Calculated properties

Crystal & Space group & System & Theory & Volume [Å³/atom] & experiment \\
\hline
indium monosulfide & Pnnm & -0.8% biaxial strain in the (001) plane & PET-MAD-S 1.6+D3(BJ) (machine-learned potential) & 23.6 & unstrained InS (Pnnm): volume 23.29 Å³/atom (diffraction) \\
Ti4W & I4/m & - & HSE03 & 17.0 & - \\